- Ba₃FeSn₂O₉ [No. 164]: r2SCAN Curie temperature 266 K, mean field temperature 426 K, Curie Weiss temperature 426 K, magnon bandwidth 84 meV
- tundrite-(Ce) (Na₂Ce₂TiSiO₆(CO₃)₂): r2SCAN+U distance to the next valence band of its spin 0.00 eV, distance to the valence top of the other spin 2.43 eV
- amorphous In₁₈Ga₁₁.₁W₆.₈O₆₄.₁: r2SCAN+rVV10 (remark: a learned potential made the glass) electronic dielectric constant 4.10, static dielectric constant 15.0
- SnSi₂O₅ [No. 128]: r2SCAN+rVV10 calculated band gap 3.5 eV
- Ca₄Sb₂S [No. 122]: HSE06 + SOC undoped conductivity over relaxation time (900 K) 0.00028 ×10¹⁸ per Ω m s
- TlIn2Br4 [C2/m]: r2SCAN+rVV10 electrons per atom (filled shells, Br 4p) 5.3, band centre from the valence band top (filled shells, Br 4p) -2.58 eV
- Ba7Ca2 [P-31m]: r2SCAN states at the Fermi level per eV per atom of its element (Ba 5d) 0.77, states at the Fermi level per eV per atom of its element (Ca 3d) 0.30
- LiInSi2O6 [C2/c], at 600 K: r2SCAN median speed (heat carriers along the worst direction) 2.3 km/s, median lifetime (heat carriers along the worst direction) 5.5 ps
- La₂NiSnO₆ [No. 14], T/K = 300: r2SCAN+U lattice thermal conductivity within one 100 nm grain (a) 3.1 W/(m K), lattice thermal conductivity within one 100 nm grain (b) 2.6 W/(m K), lattice thermal conductivity within one 100 nm grain (c) 3.0 W/(m K)
- amorphous Hf0.8Nb0.2O2.1 on 4H-SiC: r2SCAN (remark: a learned potential made the glass) insulator density 7.514 g/cm³, insulator's optical permittivity 4.025
- MgZn₂Te₃ (010) surface [No. 9], 13.2 Å slab: PBEsol surface electron affinity 3.4 eV
- tetragonal La₂Pd₂O₅ (110) on top of tetragonal SrCu₂O₂ (100): r2SCAN+rVV10 with HSE06 band edges valence offset (film less substrate) -0.570 eV, conduction offset (film less substrate) -0.803 eV
- Fm-3m NaBr(100) on F-43m GaAs(100), fit 2: r2SCAN+rVV10 work of separation 0.417 J/m², shortest distance across 3.05 Å, interface dipole -0.631 eV
- CaZn₂Al₄ [No. 65]: r2SCAN interband ε2 (0.5 eV) 57, interband ε2 (0.75 eV) 41, interband ε2 (1 eV) 40, interband ε2 (1.25 eV) 48, interband ε2 (1.5 eV) 43, interband ε2 (2 eV) 31
- Cs₄Na₄PoTe₃ [No. 107]: SCAN+rVV10 (remark: doubtful: it includes the strain energy of another functional's geometry) energy of mixing from CsNaPo and CsNaTe in the P4/nmm structure 0.781 meV/atom
- NaZnSnPS (101̄4) surface [No. 160]: r2SCAN+rVV10 (remark: may be polar) surface energy 0.7 J/m2
- amorphous Al₀.₇Ba₀.₃O₀.₈₂N₀.₃₅/GaN heterojunction: r2SCAN with hybrid band edges (remark: a learned potential made the glass; this method failed a lab check: barrier for electrons) electron barrier 1.46 eV
- Zr₂O(AsO₄)₂ [No. 12]: r2SCAN volume 14 Å³/atom
- Ba2GaSbO [P21/m]: r2SCAN+rVV10 gap slope with pressure -32.6 meV/GPa, calculated gap slope with log volume 1.21 eV, calculated least direct gap slope with log volume 1.28 eV, hydrostatic bulk modulus 37.2 GPa
- AlSe [P-6m2]: r2SCAN powder d 10.5 pm/V, largest d with pump and harmonic polarised alike 15.2 pm/V, Miller ratio 0.087 pm/V
- KCa₂Br₅ [No. 71]: HSE06 calculated band gap 4.9 eV
- NaZnUN₃ [No. 11]: r2SCAN electron density of states mass 8.1 m_e, effective density of conduction states at 300 K 5.8e+20 per cm³, distance to the next conduction band 0.18 eV, hole mass 1.4 m_e, hole density of states mass 2.6 m_e, effective density of valence states at 300 K 1.1e+20 per cm³
- Ruddlesden-Popper strontium orthostannate [No. 139], tin interstitial (Snᵢ): r2SCAN with HSE06 band edges (remark: further charges may be stable) zero phonon line (electron capture at charge +4) 2.35 eV, relaxation energy (electron capture at charge +4) 1.54 eV, mean phonon energy (electron capture at charge +4) 30 meV, lower bound on the Huang Rhys factor (electron capture at charge +4) 51.6, emission peak if radiative (electron capture at charge +4) 0.81 eV
- Bi₃SeCl₇ [No. 156]: r2SCAN+rVV10 field gradient Vzz (Bi) -36.8 ×10²¹ V/m², field gradient's asymmetry (Bi) 0.05, quadrupole coupling size (Bi) 375 MHz, highest NQR line (Bi) 62.5 MHz, field gradient Vzz (Se) 0.98 ×10²¹ V/m², field gradient's asymmetry (Se) 0.00
- rhombohedral LaCuO₃ (011̄2)/tetragonal SrWO₄ (001) stack: r2SCAN+rVV10 with HSE06 band edges (remark: this method failed a lab check: a barrier's change between two metals on one substrate) electron barrier 2.08 eV, hole barrier 3.87 eV
- BaMg₂OsH₈ [No. 131]: r2SCAN nearest neighbours (Os–H) 1.69 Å, nearest neighbours (Mg–H) 1.95 Å, nearest neighbours (Ba–H) 2.68 Å
- KBiGeS4 [P21/c], at 300 K: r2SCAN+rVV10 lattice thermal conductivity within one 100 nm grain (a) 0.61 W/(m K), lattice thermal conductivity within one 100 nm grain (b) 0.45 W/(m K), lattice thermal conductivity within one 100 nm grain (c) 0.36 W/(m K)
- C₁₄H₁₄BrNO₅ [No. 4], fluorine at the oxygen position (F_O), 2a position, fractional coordinates 0.46, 0.91, 0.18, equilibrated with the crystal's decomposition phases: r2SCAN+rVV10 with HSE06 band edges formation energy with Fermi level at valence band top (charge +1) 0.42 eV, formation energy with Fermi level at valence band top (charge 0) 0.88 eV, formation energy with Fermi level at valence band top (charge -1) 3.41 eV
- MoVS₃Se [No. 6]: r2SCAN+D3(BJ) density of states within about 0.4 eV of the Fermi level 0.507 states/eV per atom
- Fe₃Rh₂Ir₃ [No. 47]: r2SCAN states at the Fermi level per eV per atom of its element (Fe 3d) 0.67, states at the Fermi level per eV per atom of its element (Rh 4d) 0.80, states at the Fermi level per eV per atom of its element (Ir 5d) 0.93
- Ba₅Cr₅O₁₄ [No. 12]: HSE06 sizes of the largest moments within atomic spheres (Cr) 2.38 μB [experiment: Ba5Cr5O14 (5-layer polytype, P-3m1): ordered moment 1.4 μB (for Cr, 5 K, neutron powder diffraction)]
- VNiB₂ [No. 62]: r2SCAN states at the Fermi level 0.38 per eV per atom